optB88-vdW run on Bi₃SbS₂Te₂Se₂ [Cm] finished: volume per atom = 31.1 Å³/atom
GFN1-xTB (tight binding) run on wurtzite GeC [P6₃mc], ε_biax = +2% in the (0001) plane finished: volume per atom = 12.9 Å³/atom
r2SCAN meta-GGA run on Li2LuScO4 [I-4m2] finished: volume per atom = 11.0 Å³/atom
GGA-PBEsol run on ZrHfC₂ [P-6m2] finished: volume per atom = 12.4 Å³/atom
HSE06 hybrid DFT run on BaCaN2H2 [I4/mcm] finished: volume per atom = 13.6 Å³/atom
r2SCAN+rVV10 run on PbS [Pnma] finished: volume per atom = 26.2 Å³/atom; vs experimental value: PbS (Fm-3m): volume 25.86 Å³/atom (120 K, diffraction)
r2SCAN meta-GGA run on Si(OH)₂F₂ [P2₁/c] finished: volume per atom = 8.1 Å³/atom
SevenNet-l3i5 (machine-learned potential) run on ZrTiN [Cmmm] finished: volume per atom = 14.4 Å³/atom
r2SCAN meta-GGA run on Li8GeO6 [P63cm] finished: volume per atom = 9.2 Å³/atom; vs experimental value: volume 9.37 Å³/atom (diffraction)
r2SCAN+D4 run on Li3LuBi2S6 [P-3m1] finished: volume per atom = 20.5 Å³/atom
PET-OMAD-S (machine-learned potential) run on AgAl [I4₁/amd] finished: volume per atom = 16.1 Å³/atom; vs experimental value: AgAl (R-3m): volume 17.18 Å³/atom (diffraction)
r2SCAN meta-GGA run on ThNiSi₂ [Cmcm] finished: volume per atom = 17.3 Å³/atom
r2SCAN+rVV10 run on Tl₃TaTeS₃ [R3m] finished: volume per atom = 30.4 Å³/atom
r2SCAN+rVV10 run on CsRuCl₆ [R-3m] finished: volume per atom = 28.0 Å³/atom
PBE+rVV10L run on MgZnO₂ [P-4m2], ε_biax = +1% in the (100) plane finished: volume per atom = 12.3 Å³/atom
r2SCAN meta-GGA run on L12 TiPd₃, +1.6% [001] uniaxial strain finished: volume per atom = 14.8 Å³/atom; vs experimental value: unstrained TiPd3 (Pm-3m): volume 13.94 Å³/atom (diffraction)